r²SCAN gives K$_{3}$MoO$_{4}$F (space group No. 62) a number of 3p electrons per potassium atom in filled states of 6.0, a band center ε_3p − E$_{VBM}$ of occupied K states of -10.44 eV, a number of 4d electrons per molybdenum atom in filled states of 3.5, a band center ε_4d − E$_{VBM}$ of occupied Mo states of -2.92 eV, a number of 2p electrons per oxygen atom in filled states of 4.9 and a band center ε_2p − E$_{VBM}$ of occupied O states of -1.22 eV. PBEsol gives neutral Va$_\text{Pd}$ (site 3 of 4) in V$_{2}$Pd$_{9}$Bi (space group No. 123) (supercell of 24 atoms) an electronic density of states near the Fermi level (within about 0.4 eV) of 0.929 states/eV per atom, a spin polarisation in the vicinity of the Fermi level of 50.17 %, a total magnetization of the cell of 4.763 μ_B and a largest atomic spin magnetic moment of 1.410 μ_B. r²SCAN predicts that Ca$_{2}$Cu$_{3}$Ga (space group No. 194) has a volume of 17.7 Å^3/atom. r²SCAN predicts that the (001) facet of KBaBiUO$_{7}$ (space group No. 74) has an E$_{surf}$ of 1.03 J m⁻². r²SCAN+rVV10 shifted to the HSE06 gap gives Rb$_{2}$NiFeS$_{4}$ (space group No. 70) a calculated E$_{onset}$ − E$_{g}$ of 0.05 eV, a lowest photon energy with direct absorption coefficient α$_{dir}$ ≥ 10 μm⁻¹ of 1.34 eV, a coefficient of direct absorption for 589 nm light of 31 per μm and an ideal PCE at 0.5 μm absorber thickness (direct transitions only) of 31.3 %. r²SCAN gives Ti$_{5}$Ge$_{4}$ (space group No. 62) a F$_{vib}$(50 K) of 39 meV per atom, a F$_{vib}$(100 K) of 37 meV per atom, a F$_{vib}$(200 K) of 24 meV per atom, a F$_{vib}$(298 K) of 0.0 meV per atom, a F$_{vib}$(600 K) of -114 meV per atom and a F$_{vib}$(1000 K) of -324 meV per atom. r²SCAN+rVV10 predicts that the (001) facet of Cu$_{2}$MgSnTe$_{4}$ (space group No. 121) (outermost layer a half-occupied layer of Cu, subsurface 2 Te, from the bulk band edges) has a surface electron affinity χ of 4.38 eV. LDA predicts that the (321) surface of Ti6IrGa (space group Pm-3) has a vacuum work function of 3.92 eV. r²SCAN+rVV10 predicts that NbSi$_{2}$(10$\bar{1}$0)/NaInSe$_{2}$(10$\bar{1}$4) (remark: this method failed a lab check: work of separation) has a work of separation (WoS) of 1.34 J m⁻². HSE06 + SOC predicts that holes in Cu$_{2}$BeSiSe$_{4}$ (space group No. 121) has an absolute Seebeck coefficient S(T = 900 K) at doping level N = 1e+18 cm⁻³ of 678 μV/K, an absolute Seebeck coefficient S(T = 900 K) at doping level N = 1e+19 cm⁻³ of 480 μV/K, an absolute Seebeck coefficient S(T = 900 K) at doping level N = 1e+20 cm⁻³ of 292 μV/K and an absolute Seebeck coefficient S(T = 900 K) at doping level N = 1e+21 cm⁻³ of 142 μV/K. PBEsol predicts that TiCu$_{2}$ (space group No. 65) has a calculated bandgap energy of 0.00 eV. r²SCAN gives alpha-eucryptite (LiAlSiO$_{4}$) an electronic part of the relative permittivity (ε$_{el}$) of 2.48, an ε$_{ion}$ of 2.71, a real part of the refractive index of 1.58, a double refraction of 0.013, a below-bandgap Fresnel reflectance of 0.050 and an α$_{e}$ of 6.20 Å³ per formula unit. In experiments on it, the refractive index is 1.586 (for visible light polarised along c). In experiments on LiAlSiO4 (eucryptite), the size of the birefringence is 0.014 (at 589 nm). HSE06 predicts that MoSiGe (space group No. 153) (at 6 gigapascals) has a calculated bandgap energy of 0.49 eV. r²SCAN predicts that SrYCuSeS2 (space group Cmcm) has an electron Fröhlich parameter α$_{e}$ of 1.92, a polaron binding energy E$_{pol}$ (electron) of 56 meV, a polaron-renormalized electron effective mass of 1.1 mₑ, a hole Fröhlich parameter α$_{h}$ of 2.05, a hole-polaron binding energy E$_{b}$ of 60 meV and a polaronic hole mass of 1.3 mₑ. r²SCAN+rVV10 predicts that LaBi$_{2}$Cu$_{2}$O$_{4}$Te$_{2}$ (space group No. 139) has a magnitude of the Bi quadrupole coupling constant of 219 MHz, a Bi NQR frequency ν$_{NQR}$ (highest line) of 36.5 MHz, a principal component of the electric field gradient at the copper site of 0.80 ×10²¹ V/m², a Cu quadrupolar asymmetry parameter η$_{Q}$ of 0.00, a magnitude of the Cu quadrupole coupling constant of 4.23 MHz and a Cu NQR frequency ν$_{NQR}$ (highest line) of 2.12 MHz. r²SCAN+U gives AgNi(O$_{2}$)$_{2}$ (space group No. 2) a principal component of the electric field gradient at the silver site of -3.18 ×10²¹ V/m², an Ag quadrupolar asymmetry parameter η$_{Q}$ of 0.29, a principal component of the electric field gradient at the nickel site of -1.70 ×10²¹ V/m², a Ni quadrupolar asymmetry parameter η$_{Q}$ of 0.27, a magnitude of the Ni quadrupole coupling constant of 6.65 MHz and a Ni NQR frequency ν$_{NQR}$ (highest line) of 3.36 MHz.